DFT results

formula, space group, system, theory, result, experiment
tetragonal Fe1 Mn5, P4/mmm, -, SevenNet-l3i5 (machine-learned potential), G_VRH 89.18 GPa; VRH-averaged elastic modulus E 240.0 GPa; stiffness matrix element C11 449.7 GPa; stiffness matrix element C12 126.1 GPa; stiffness matrix element C13 232.0 GPa; stiffness matrix element C33 275.7 GPa, -
A15 V₃Sb, Pm3̄n, -, r²SCAN, distance between nearest vanadium atoms 2.45 Å; distance between the nearest vanadium and antimony atoms 2.74 Å, -
orthorhombic Mn1 Pd4 Pt1, Cmmm, -, r²SCAN, 44 component of the elastic stiffness tensor in Voigt notation 95.2 GPa; 55 component of the elastic stiffness tensor in Voigt notation 97.5 GPa; 66 component of the elastic stiffness tensor in Voigt notation 95.3 GPa, -
monoclinic Mg1 O6 V2, C2/c, at 300 kelvin, r²SCAN, κL along a 3.0 W m⁻¹ K⁻¹; κL along b 2.9 W m⁻¹ K⁻¹; phonon thermal conductivity parallel to c 5.2 W m⁻¹ K⁻¹, -
LiGaGe, P63mc, -, r²SCAN, mean atomic volume 17.1 A^3/atom, volume 17.07 Å³/atom (diffraction)
orthorhombic Hf1 Mn1 Ti2, Immm, -, r²SCAN, ⟨ε2^inter⟩ (800–2500 nm) 30, -
hexagonal Ge1 Mg2 Pt3, P6₃/mmc, -, r²SCAN, bulk modulus B 158 GPa, -
VP2, C2/m, -, GGA-PBEsol, lowest q = 0 optical phonon frequency ν_opt (minus sign if imaginary) 221.0 cm^-1, -